Compound, Space group, Case, measured, Method, Remark, Maximum zone-center phonon frequency (no LO-TO splitting) [cm⁻¹]
tetragonal Ba₄CdTe₅, No. 139, at the lattice parameters of Ba₄SrTe₅, -, PET-OMat-S (machine-learned potential), without LO-TO splitting, 138
C10H6As4Se4, Fmmm, -, -, rVV10, without LO-TO splitting, 3085
cubic perovskite rubidium cobalt fluoride, -, -, highest zone-centre phonon = 372.6 cm⁻¹ (infrared reflectivity fit), "PET-OMat, harmonic, on a structure that the potential relaxed and DFT didn't", without LO-TO splitting, 341
NaGaPbO4, I-4, -, -, LDA, doubtful: it relaxed to a cell whose proportions differ from the given one's by over 8%; without LO-TO splitting, 655
Au7Al3, C2/m, -, -, EAM (force field), doubtful: it relaxed to a cell whose proportions differ from the given one's by over 8%; without LO-TO splitting, 230
rhombohedral Na₃Ag₃Sb₂, No. 166, "ε_[0001] = +1%, uniaxial", -, MACE-MPA-0 (machine-learned potential), without LO-TO splitting, 194
Ba2CaO3, C2/c, +3.6% shear strain between [001] and [010], -, r2SCAN, without LO-TO splitting, 565
cubic MgScCu₂, No. 225, -, -, PBEsol, without LO-TO splitting, 278